chalcopyrite BeGeAs2, temperature: 300, grain: 20, mass of: Be, mass: 200.0
functional: Boltzmann equation in the hybrid HSE06, with Be's mass set to 200
HSE06 Boltzmann-transport mean phonon thermal conductivity at 300 K with mass substitution on one element: 25.09 W/mK
κ_L along the highest-κ_L direction with one element's mass modified (BTE, HSE06, 300 K): 25.53 W/mK
lattice thermal conductivity along the least conductive direction at 300 K (BTE, HSE06, atomic mass of one element changed): 24.87 W/mK
phonon thermal conductivity anisotropy (highest/lowest direction) at 300 K from the Boltzmann equation in HSE06, with mass substitution on one element: 1.03
average κ_L without isotope scattering at 300 K (HSE06 BTE, one element's mass modified): 25.33 W/mK
mean relative phonon linewidth at 300 K (BTE, HSE06, one element's mass changed): 0.62 %

rock salt nickel(II) oxide
functional: r²SCAN+U
average linear thermal expansion coefficient at 300 K: 9.8 ppm/°C
mean α_L (300–1000 K): 11.4 ppm/°C
fully quasi-harmonic thermal expansion coefficient at 300 K: 10.2 ppm/°C
average Gruneisen parameter at 300 K: 1.66
thermal pressure coefficient γ_V at 300 K: 6.0 MPa/K
zero-point lattice expansion ΔV/V: 0.86 % of volume
experiment: linear thermal expansion coefficient = 14 10⁻⁶/K; NiO (trigonal, R-3m): Grüneisen parameter = 1.391 (single crystal, 296 K, ultrasonic pulse)

C2H5O6P [P21/c, #14]
functional: r²SCAN+rVV10
occupation n_2p per O atom: 4.8
DOS-weighted average of E − E_VBM over occupied O 2p states: -3.20 eV

InScSr2S5 [Cmc21, #36], mobile holes (h⁺)
functional: r²SCAN + spin-orbit coupling
300 K Seebeck coefficient when doped to 1e+18 carriers per cubic centimeter: 511 uV/K
300 K Seebeck coefficient when doped to 1e+19 carriers per cubic centimeter: 316 uV/K
300 K Seebeck coefficient when doped to 1e+20 carriers per cubic centimeter: 150 uV/K
300 K Seebeck coefficient when doped to 1e+21 carriers per cubic centimeter: 57 uV/K

orthorhombic SiP [Cmc21], on the r2SCAN+rVV10 structure
functional: DFT-HSE06
theoretical band-gap energy: 1.87 eV
experiment: band gap = 1.71 eV

chromium tritelluride [P21/c, #14], (100)-oriented surface, outermost layer Te, subsurface 2 Te
functional: r²SCAN+rVV10
magnetic moment within the atomic spheres of the uppermost Cr atoms: 3.12 μB

BaPdO3 [P6322]
functional: DFT-r2SCAN
cell volume per atom: 17.1 A^3/atom

In0.5625Al0.125Ga0.3125As/In0.25Al0.25Ga0.5As0.75Sb0.25 heterojunction, pseudomorphic on InP(001)
functional: HSE06 + spin-orbit coupling
conduction band offset of In0.25Al0.25Ga0.5As0.75Sb0.25 with respect to In0.5625Al0.125Ga0.3125As: 0.349 eV
valence band offset of In0.5625Al0.125Ga0.3125As with respect to In0.25Al0.25Ga0.5As0.75Sb0.25: -0.200 eV
theoretical bandgap of In0.5625Al0.125Ga0.3125As: 0.771 eV
theoretical bandgap of In0.25Al0.25Ga0.5As0.75Sb0.25: 0.920 eV

FrK2CoO2 [I4/mmm]
functional: DFT-r2SCAN
electron effective mass: 0.60 m₀

SnAuF [C2, #5]
functional: DFT-r2SCAN
C11: 108 GPa
C12: 68.2 GPa
C13: 29.2 GPa
C22: 112 GPa
C23: 30.2 GPa
C33: 77.4 GPa

CaKCsCl4 [I4mm, #107]
functional: r²SCAN+rVV10 shifted to the HSE06 gap
n(0): 1.60
electronic part of the relative permittivity (ε_el): 2.55
index of refraction at 589 nm: 1.62
Δn (long-wavelength limit): 0.008
Δn(589 nm): 0.008
V-number: 46

alpha-germanium monosulfide, (101)-oriented surface, outermost layer half a layer of Ge, subsurface Ge and S
functional: r²SCAN+rVV10
γ_surf: 0.41 J/m²

InCe3Rb3S8 [R-3m, #166]
functional: r²SCAN+rVV10
nearest-neighbour bond length d(In–S): 2.70 Å
nearest-neighbour bond length d(Ce–S): 2.81 Å
nearest-neighbour bond length d(Rb–S): 3.32 Å

Ga4Rh2ScY [Amm2, #38]
functional: DFT-r2SCAN
orbital-resolved DOS at E_F for Y 4d (eV⁻¹ per Y atom): 0.75
orbital-resolved DOS at E_F for Sc 3d (eV⁻¹ per Sc atom): 0.90
orbital-resolved DOS at E_F for Rh 4d (eV⁻¹ per Rh atom): 0.50
orbital-resolved DOS at E_F for Ga 4s (eV⁻¹ per Ga atom): 0.043
orbital-resolved DOS at E_F for Ga 4p (eV⁻¹ per Ga atom): 0.42

Mg4HfSn(CN2)2N4 [P2/m]
functional: DFT-PBEsol
cell volume per atom: 10.9 A^3/atom

non-crystalline 50.9Al2O3–34.3B2O3–14.8ZrO2 (mol%)
functional: r²SCAN with HSE06's shift
remark: a learned potential made the glass
theoretical optical band gap (Tauc): 5.930 eV
index of refraction at 633 nm: 1.676

ordered CuTe0.5S0.5 [R3m, #160]
functional: DFT-r2SCAN
ħω_p: 4.96 eV
rms band velocity at the Fermi level: 4.85 ×10⁵ m/s
ρ_0λ product: 10.1 ×10⁻¹⁶ Ω m²
min. plasma freq.: 4.21 eV
largest principal plasma frequency: 5.29 eV
ρλ product along the best axis: 9.02 ×10⁻¹⁶ Ω m²

AlGaTi [I41/amd, #141]
functional: DFT-r2SCAN
C11: 210 GPa
C12: 71.2 GPa
C13: 68.0 GPa
C33: 219 GPa
C44: 88.4 GPa
C66: 97.6 GPa

Hf2TeSeH2Br2 [Pm]
functional: MGGAC
onset of the high-absorption region (α ≥ 10/μm): 2.560 eV
optical reflectance for 589 nm light: 25.38 %
index of refraction at 589 nm: 3.030
imaginary refractive index (589 nm): 0.001
index of refraction at 193 nm: 1.941
imaginary refractive index (193 nm): 1.736

AgLaO2 [P63/mmc, #194]
functional: DFT-r2SCAN
C11: 150 GPa
C12: 63.9 GPa
C13: 69.7 GPa
C33: 192 GPa
C44: 7.6 GPa

Tc3CN [P63mc]
functional: DFT-r2SCAN
theoretical band-gap energy: 0.00 eV

MoGa2InO6 [C2/c, #15]
functional: r²SCAN+U shifted to the HSE06 gap
theoretical absorption threshold measured from the band-gap energy: 1.32 eV
direct absorption edge (α = 10 μm⁻¹): 4.39 eV
direct absorption coefficient at 589 nm: 0.13 per μm
ideal solar cell efficiency for a 0.5 μm thick absorber with direct absorption only: 6.6 %

PtCuPd4Fe2 [Cmmm, #65], at 8 GPa
functional: DFT-PBEsol
softest optical mode frequency at q = 0 (negative if unstable): 61.65 cm^-1

Mo3NiSe8 [R-3, #148]
functional: DFT-PBEsol
remark: without LO-TO splitting
ω_max(Γ): 238 cm^-1